Calculated properties

Compound; Space group; Method; Volume [Å³ per atom]; expt.
ordered Ga₀.₅Al₀.₅As; R3̄m, rhombohedral; DFT-r2SCAN; 18.7; -
H₂KN; P2₁/m, monoclinic; vdW-DF3-opt2; 12.9; volume 13.86 Å³/atom (diffraction)
Au₂S; Pn3̄m, cubic; MACE-MPA-0 (machine-learned potential); 25.1; volume 21.09 Å³/atom (diffraction)
Ag₂Li; P6/mmm, hexagonal; DFT-PBE; 18.0; -
Cs₂S₂; Immm, orthorhombic; r²SCAN+rVV10; 41.5; volume 43.97 Å³/atom (diffraction)
As₂CaY; R3̄m, rhombohedral; DFT-r2SCAN; 25.8; -
Bi₂PbS₂Te₂; R3̄m, rhombohedral; rev-vdW-DF2; 30.2; -
L21 MnNi₂Sn; -; DFT-r2SCAN; 13.6; volume 13.85 Å³/atom (diffraction)